Task: estimate the HSE06 result for Zn2GeTe4 in I-42m.
Answer: calculated direct band gap 1.62 eV, calculated E_gap with SO coupling 0.86 eV and calculated minimum direct band gap with spin-orbit coupling 1.32 eV

Q: What does r2SCAN+rVV10 give for ordered In0.8Ga0.2I in I4/m?
A: The calculated direct band gap is 1.28 eV and the calculated E_gap with SO coupling is 1.23 eV.

Q: What does PBE+D3 give for dolerophanite (Cu2O(SO4))?
A: The calculated direct band gap is 0.40 eV.

Task: estimate the r2SCAN+U result for Na2CdNiCl6 in R3.
Answer: calculated direct band gap 3.29 eV

Task: estimate the HSE06 result for Rb2KMoF6 in Fm-3m.
Answer: calculated direct band gap 3.95 eV

Q: What does r2SCAN give for Cs3ZrF7 in Cm?
A: The calculated direct band gap is 6.46 eV.

Task: estimate the HSE06 result for BeAlBO4 in Pnma.
Answer: calculated direct band gap 8.04 eV

Q: What does HSE06 give for SrFe2O4 in P21/m?
A: The calculated direct band gap is 2.92 eV.

Q: What does r2SCAN+U give for CuV2Te2O10 in P-1?
A: The calculated direct band gap is 1.74 eV and the calculated E_gap with SO coupling is 1.72 eV.

Task: estimate the HSE06 result for RbAg2InBr6 in R3.
Answer: calculated direct band gap 2.38 eV and calculated E_gap with SO coupling 2.29 eV

When NaCuHfSe3 (P21/m) is measured, the band gap is 1.3 eV (powder, diffuse reflectance).
Task: estimate the HSE06 result for NaCuHfSe3 in Pnma.
Answer: calculated direct band gap 1.13 eV, calculated E_gap with SO coupling 1.11 eV and calculated minimum direct band gap with spin-orbit coupling 1.11 eV

Q: What does HSE06 give for SrMnTeO6 in P312?
A: The calculated direct band gap is 4.36 eV and the calculated E_gap with SO coupling is 4.34 eV.

Task: estimate the HSE06 result for Eu2O2(SO4) in C2/c.
Answer: calculated direct band gap 3.00 eV

Task: estimate the HSE06 result for Fe5O3F7 in C2.
Answer: calculated direct band gap 1.38 eV

As measured, Zn2In2S5 (R3m) has a band gap of 2.5 eV (IIIa, 300 K, direct, E perpendicular to c, reflection).
Q: What does DD-RSH-CAM with spin-orbit coupling give for Zn2In2S5 in R3m (on the r2SCAN+rVV10 structure)?
A: The calculated direct band gap is 1.19 eV.

Q: What does HSE06 give for K3AlTa4Si2O17 in C2/m?
A: The calculated direct band gap is 3.99 eV.